{"compound": "Cs2AgAs", "space_group": "Cmcm", "system": "+4.5% biaxial strain in the (001) plane, other dimensions held", "method": "r²SCAN+D4", "lowest zone-center optical phonon frequency (negative if imaginary) [cm-1]": 31.44}
{"compound": "Dy2Ni2In intermetallic", "space_group": "Cmmm", "method": "r²SCAN", "electronic density of states at the Fermi level N(E_F) [per eV per atom]": 0.53}
{"compound": "Li3AlF6", "space_group": "Pna21", "method": "r²SCAN", "static relative permittivity": 7.2}
{"compound": "ReN2 (rhenium nitride)", "space_group": "P21/c", "method": "r²SCAN", "interband ε_2 at 0.5 eV": 0.36, "interband ε_2 at 0.75 eV": 1.6, "interband ε_2 at 1 eV": 4.9, "interband ε_2 at 1.25 eV": 6.1, "interband ε_2 at 1.5 eV": 7.9, "interband ε_2 at 2 eV": 12}
{"compound": "Hf3Zn2", "space_group": "I4/mmm", "method": "r²SCAN", "B_0 [GPa]": 120}
{"compound": "CaVF6 (calcium vanadium fluoride)", "space_group": "C2/m", "method": "r²SCAN+U shifted to the HSE06 gap", "RI at 589 nm (vibration direction 16° from a)": 1.48, "principal refractive index at 589 nm (axis inclined 19° to c)": 1.50, "refractive index n_b at 589 nm": 1.50}
{"compound": "La3Sn", "space_group": "I4/mmm", "method": "r²SCAN", "reflectivity for light of wavelength 450 nm [%]": 57, "reflectivity for light of wavelength 550 nm [%]": 59, "reflectivity for light of wavelength 633 nm [%]": 59, "reflectivity for light of wavelength 650 nm [%]": 61}
{"compound": "CoIn2S4 (cobalt indium sulfide)", "space_group": "I-4", "method": "HSE06", "calculated energy band gap [eV]": 2.37}
{"compound": "Mo6Ni7 intermetallic", "space_group": "R-3m", "system": "+2% uniaxial strain parallel to [1-100]", "method": "PET-OMAD-S (machine-learned potential)", "atomic volume [Å³/atom]": 12.5}
{"compound": "CrAsO4", "space_group": "Cmcm", "method": "r²SCAN+U", "hole effective mass along b [m0]": 3.5, "a-axis hole mass m_h,a [m0]": 7.0}
{"compound": "La9Ni2Sn3 intermetallic", "space_group": "P-3m1", "method": "r²SCAN", "E_form [eV atom⁻¹]": -0.50}
{"compound": "Mg2VSbO6", "space_group": "R3", "method": "r²SCAN", "modulus of rigidity (G) [GPa]": 88.4, "Young's modulus [GPa]": 229, "Poisson's ratio (μ)": 0.29, "mass density [g/cm^3]": 5.00, "bulk modulus (K) [GPa]": 186, "elastic anisotropy index Aᵁ": 0.15}
{"compound": "ScTi2N2", "space_group": "Immm", "method": "r²SCAN", "absorption cross section per unit volume of a small sphere in water from 400 to 700 nm [μm²/μm³]": 16, "absorption cross section per unit volume of a small sphere in water from 700 to 1350 nm [μm²/μm³]": 7.6}
{"compound": "Y2AgSn3 intermetallic", "space_group": "Fmmm", "method": "r²SCAN", "Y 4d partial density of states at the Fermi level per eV per Y atom": 0.54, "Ag 4d partial density of states at the Fermi level per eV per Ag atom": 0.040, "Sn 5s partial density of states at the Fermi level per eV per Sn atom": 0.060, "Sn 5p partial density of states at the Fermi level per eV per Sn atom": 0.25}
{"compound": "LiBaPd2Ge2", "space_group": "P-3m1", "method": "r²SCAN", "absorption cross section per unit volume of a small sphere in water from 400 to 700 nm [μm²/μm³]": 32, "absorption cross section per unit volume of a small sphere in water from 700 to 1350 nm [μm²/μm³]": 7.5}
{"compound": "MgPtAuZn intermetallic", "space_group": "I-4m2", "method": "r²SCAN", "interband ε_2 at 0.5 eV": 47, "interband ε_2 at 0.75 eV": 37, "interband ε_2 at 1 eV": 19, "interband ε_2 at 1.25 eV": 14, "interband ε_2 at 1.5 eV": 13, "interband ε_2 at 2 eV": 9.7}
{"compound": "CaNbGe3", "space_group": "P63/mmc", "method": "r²SCAN", "electronic density of states at the Fermi level N(E_F) [per eV per atom]": 0.25}
{"compound": "Sc3Cr2Mn7 intermetallic", "space_group": "C2", "method": "r²SCAN", "Sc 3d partial density of states at the Fermi level per eV per Sc atom": 0.91, "Cr 3d partial density of states at the Fermi level per eV per Cr atom": 0.46, "Mn 3d partial density of states at the Fermi level per eV per Mn atom": 0.50}
{"compound": "PtSnSe4 (platinum tin selenide)", "space_group": "P2/m", "method": "r²SCAN+rVV10 and r²SCAN", "wavenumber of the most intense infrared band [cm-1]": 135, "integrated molar absorption coefficient of the strongest IR band [km/mol]": 224, "total infrared absorption intensity [km/mol]": 908, "maximum polar LO phonon wavenumber [cm-1]": 235}
{"compound": "rock-salt NbC", "space_group": "Fm-3m", "method": "vdW-DF3-opt2", "single-crystal elastic constant C33 [GPa]": 695, "single-crystal elastic constant C44 [GPa]": 171, "single-crystal elastic constant C66 [GPa]": 171, "experiment": "C44 150 GPa (rock salt, single crystal)"}
{"compound": "NiCO5", "space_group": "P1", "system": "sheet, 1 layer", "method": "rVV10", "remark": "doubtful: the run may have ended in a false, metastable or unconverged electronic or spin state", "E_form [eV atom⁻¹]": -0.76}
{"compound": "C4H10N2O2", "space_group": "Pnma", "system": "-0.8% biaxial strain parallel to (100)", "method": "HSE06+D3", "unit-cell edge length a [Å]": 9.437, "unit cell dimension b [Å]": 9.181, "lattice constant c [Å]": 7.749, "mass density [g/cm^3]": 1.169, "mean NN distance [Å]": 1.110, "min. O–1NN distance [Å]": 1.261, "experiment": "C4H10N2O2 (Pnma): a = 10.051, b = 9.213, c = 7.795 Å (293 K, diffraction, on the paper's own axes)"}
{"compound": "YCu3P2 (yttrium copper phosphide)", "space_group": "C2/m", "method": "r²SCAN", "Drude plasma energy ħΩ_p [eV]": 2.43, "RMS Fermi velocity [×10⁵ m/s]": 5.44, "resistivity–mean free path product (ρλ) [×10⁻¹⁶ Ω m²]": 47.0, "min. plasma freq. [eV]": 2.24, "maximum Drude plasma frequency [eV]": 2.58, "ρλ product along the best axis [×10⁻¹⁶ Ω m²]": 42.9}
{"compound": "InGa3O6", "space_group": "Cm", "method": "r²SCAN", "E_form [eV atom⁻¹]": -2.01}
{"compound": "Sc3Ni2Ga", "space_group": "P4/mmm", "system": "(101) surface, 12.0 Å film", "method": "LDA", "work function Φ [eV]": 3.83}
{"compound": "Cd3Mg2S4Se", "space_group": "R3m", "method": "GGA-PBEsol", "E_form [eV atom⁻¹]": -0.93}
{"compound": "La2HfN2S2", "space_group": "I4/mmm", "system": "negative charge carriers (e⁻)", "method": "HSE06 with spin–orbit coupling", "Seebeck coefficient at 300 K and a carrier concentration of 1e+18 cm⁻³ [μV/K]": -440, "Seebeck coefficient at 300 K and a carrier concentration of 1e+19 cm⁻³ [μV/K]": -254, "Seebeck coefficient at 300 K and a carrier concentration of 1e+20 cm⁻³ [μV/K]": -108, "Seebeck coefficient at 300 K and a carrier concentration of 1e+21 cm⁻³ [μV/K]": -30}
{"compound": "Sr2BiGaO6 (strontium bismuth gallium oxide)", "space_group": "I4/m", "method": "r²SCAN", "remark": "has imaginary modes", "ion-clamped dielectric constant": 5.09, "RI": 2.26, "linear birefringence": 0.006, "sub-bandgap reflectance": 0.149, "high-frequency polarizability α_∞ [Å³ per formula unit]": 17.9, "maximum polar LO phonon wavenumber [cm-1]": 669}
{"compound": "InSb (indium antimonide)", "system": "Sc substitutional on In, 1 of 16 replaced", "method": "r²SCAN", "unit-cell edge length a [Å]": 6.557, "avg. dopant–NN distance (4 neighbors) [Å]": 2.841, "volumetric strain based on volume per atom [%]": 0.000}
{"compound": "Cu2Al2Se3S", "space_group": "C2", "system": "(110)-oriented surface, outermost layer Se, subsurface Al and Se, from the bulk band edges", "method": "r²SCAN", "valence band maximum below the vacuum level [eV]": 5.61}
{"compound": "TbRh2Si2", "space_group": "I4/mmm", "method": "r²SCAN", "interband ε_2 at 3 eV": 9.6, "interband ε_2 at 5 eV": 6.9}
{"compound": "alpha-Tb2S3", "system": "electron trapped by its own lattice distortion", "method": "r²SCAN", "remark": "no self-trapped carrier was found", "polaron self-trapping energy [eV]": 0.00}